According to DD-RSH-CAM, an O-site vacancy (VO) in O<sub>6</sub>Sc<sub>3</sub>Y (#206) (remark: further charges may be stable) has an E<sub>ZPL</sub> (hole capture, initial charge +1) of 4.19 eV, a reorganisation energy λ for hole capture by a centre of charge +1 of 1.23 eV, a mean phonon energy ħω for hole capture at q = +1 of 57 meV, a lower bound on the electron–phonon coupling strength (Huang–Rhys S) for hole capture at defect charge +1 of 21.4, a classical hole capture barrier from the configuration coordinate diagram (initial charge +1) of 1.79 eV and a luminescence band maximum for radiative capture of a hole by the defect with charge +1 of 2.96 eV. At the r²SCAN+rVV10 level, a randomly mixed alloy of Hf<sub>0.15</sub>Mo<sub>0.85</sub>Se<sub>2</sub> (#160) shows an energy of mixing of 42.3 meV per atom, a symmetric Margules parameter W of 0.994 eV per shared site, a spin magnetisation per atom of 0.03 Bohr magnetons per atom, a mass density of 6.99 g/cm3 and an excess volume over the linear Vegard interpolation between end members of -0.9 %. At the DFT-HSE06 level, Br on O's site in amorphous Si4O5N2 (remark: this method missed its lab check in oxides; a learned potential made the glass; HSE06 spreads holes too much in silica; only 3 of 6 sites gave a value) shows a spread (1σ) across sites of the vertical defect level above E<sub>v</sub> for charge 0 to +1 of 0.90 eV and a spread (1σ) across sites of the vertical defect level above E<sub>v</sub> for charge 0 to -1 of 1.20 eV. According to r²SCAN+U, Ba<sub>3</sub>CrO<sub>5</sub> (#140) has an average on-site plus induced spin moment μ<sub>s</sub> per Cr of 2 μ_B. At the DFT-r2SCAN level, Ru<sub>3</sub>W (#59) shows a DOS at the Fermi level (SOC included) of 1.00 per eV per atom and a spin-orbit-corrected cohesive energy E<sub>coh</sub> of 6.51 eV atom⁻¹. At the r²SCAN+U level, Ba<sub>5</sub>Mn<sub>4</sub>O<sub>21</sub>Y<sub>8</sub> (#87) shows a heat of formation of -3.28 eV atom⁻¹. At the DFT-r2SCAN level, CdO (#156) shows a shear elastic modulus of 16.3 GPa, a Young's modulus of 46.5 GPa, a lateral contraction ratio ν of 0.43, a mass density of 6.54 g/cm3, an inverse volume compressibility of 106 GPa and a universal elastic anisotropy index of 0.10. Experimentally, CdO (Fm-3m) has a bulk modulus of 147 GPa (powder, high-pressure X-ray diffraction). Experimentally, CdO (cubic, Fm-3m) has a density of 8150 kg/m³ (298 K). According to DFT-PBEsol, AlCuTe<sub>2</sub> (#166) has a mass density of 6.620 g/cm3, a mean distance to the closest neighbouring atom of 2.774 Å, an a of 3.952 Å, a unit-cell edge length c of 19.23 Å and a mean distance d<sub>avg</sub> of the 6 nearest atoms from the Cu site of 2.759 Å. Experimentally, AlCuTe2 (chalcopyrite, I-42d) has a density of 5.5 g/cm³. According to r²SCAN+U, FeMgO<sub>14</sub>P<sub>4</sub>V (#1) has an O 2p electron count per atom (filled states) of 5.1 and a barycentre of the filled part of the O 2p band referenced to the valence band edge E<sub>v</sub> of -4.64 eV. At the DFT-r2SCAN level, Ca<sub>3</sub>LaS<sub>4</sub> (#65) shows a ħω_p (intraband, unscreened) of 3.30 eV, a lowest principal unscreened plasma frequency of 3.07 eV, a lowest bulk plasmon energy of 1.45 eV, an onset of interband transitions of 1.71 eV, a transparency bandwidth above the plasmon resonance of 0.27 eV and a fraction of incident sunlight absorbed by an opaque specimen of 70 %. According to DFT-PBEsol, CrPt (#123) (-3% strain along [001], no Poisson relaxation) has a theoretical energy gap of 0.00 eV. According to r²SCAN+U, Fe<sub>2</sub>NiO<sub>6</sub>Pd (#146) has a magnetic moment per atom of 0.80 Bohr magnetons per atom. According to r²SCAN+rVV10, Ag<sub>2</sub>HgSe<sub>4</sub>Sn (#31) has an average net Bader charge per Ag atom of 0.33 e, an average net Bader charge per Hg atom of 0.44 e, an average net Bader charge per Sn atom of 1.27 e and an average net Bader charge per Se atom of -0.59 e. According to r²SCAN with HSE06 band edges, the La self-interstitial (La<sub>i</sub>) in LaO<sub>12</sub>Y<sub>7</sub> (#15) has a (+3/+2) defect level below the bottom of the conduction band of 1.18 eV, a (+2/+1) defect level above the top of the valence band of 4.44 eV, a (+2/+1) defect level below the bottom of the conduction band of 1.12 eV, a (+1/0) defect level above the top of the valence band of 4.88 eV and a (+1/0) defect level below the bottom of the conduction band of 0.69 eV. At the PET-OMat-S (machine-learned potential) level, CrHf<sub>2</sub> (#12) (remark: without LO-TO splitting) shows an ω<sub>max</sub>(Γ) of 240 cm^-1. According to r²SCAN+rVV10, the (100) surface of Sr3Ta4O12 (Im-3) has a surface energy σ of 1.43 J/m².